DFT results

r2SCAN meta-GGA gives TaCrB (Pnma) a lightness in the CIE L*a*b* color space of 78, an a* value of 0.00, a b* value of 1 and a C*_ab of 1.
r2SCAN meta-GGA gives an excess electron self-trapped as a small polaron in BeSnAsP (I212121) (remark: no self-trapped carrier was found) a trapping energy of 0.00 eV.
r2SCAN meta-GGA gives the (100) surface of Co2Ni3Cu (P4/mmm) (ending in 3 Ni over Co2Cu) a WF of 4.24 eV.
r2SCAN meta-GGA predicts that Ba2ZrTiN4 (P4mm) has a shear modulus μ of 45.7 GPa, a modulus of elasticity in tension of 120 GPa, a Poisson coefficient of 0.31, a density of 5.70 g/cm^3, a bulk modulus of 104 GPa and an elastic anisotropy (universal index) of 1.5.
r2SCAN meta-GGA predicts that Na2HfSi4O11 (C2/c) has a ΔE_f of -3.03 eV/atom.
r2SCAN meta-GGA predicts that a Sr4ON(111) slab (P2/m) has a specific surface energy of 0.37 J/m².
r2SCAN meta-GGA predicts that K2TiMo3O12 (R-3m) has an E_above_hull of 82 meV/atom, a cohesive energy of the solid of 5.50 eV/atom and a density of 3.77 g/cm^3.
r2SCAN+rVV10 predicts that B2 TiTc(100)/cubic SrZrO3(100) (remark: this method failed a lab check: work of separation) has a work of separation W_sep of 2.26 J/m².
r2SCAN+SOC gives holes in NH4Al(CO3)(OH)2 (Pnma) (remark: The holes are so heavy that they may hop rather than move in bands, which the calculation assumes) a thermopower S with 1e+18 carriers/cm³ at room temperature of 699 μV K⁻¹, a thermopower S with 1e+19 carriers/cm³ at room temperature of 501 μV K⁻¹, a thermopower S with 1e+20 carriers/cm³ at room temperature of 305 μV K⁻¹ and a thermopower S with 1e+21 carriers/cm³ at room temperature of 128 μV K⁻¹.
r2SCAN+rVV10 gives NaAg2RhCl8 (P-1) a Na-site V_zz of 0.66 ×10²¹ V/m², an asymmetry parameter of the electric field gradient at Na of 0.79, an unsigned quadrupole coupling constant (QCC) of Na of 1.66 MHz, a highest ν_NQR(Na) of 0.913 MHz, an Ag-site V_zz of -7.02 ×10²¹ V/m² and an asymmetry parameter of the electric field gradient at Ag of 0.47.
v2-sregTM predicts that Zr2NiSbP (P63/mmc) has a density of electronic states g(E) within roughly 0.2 eV on either side of the Fermi level of 0.624 states/eV per atom.
r2SCAN meta-GGA predicts that face-centered cubic Co has a largest atomic magnetic moment of 1.95 Bohr magnetons, a magnetization of 1.98 T, a magnitude of the spin polarization at the Fermi level of 59 % and an energy change from FM to the most stable non-FM ordering of 267 meV per magnetic atom. Experiment gives it a saturation magnetisation of 1.759 T (γ). Experiment gives Co (cubic close-packed (fcc), nanocrystalline, Fm-3m) an ordered moment of 1.8 μB (film, 21.6 nm, for Co, 300 K, SQUID magnetometry).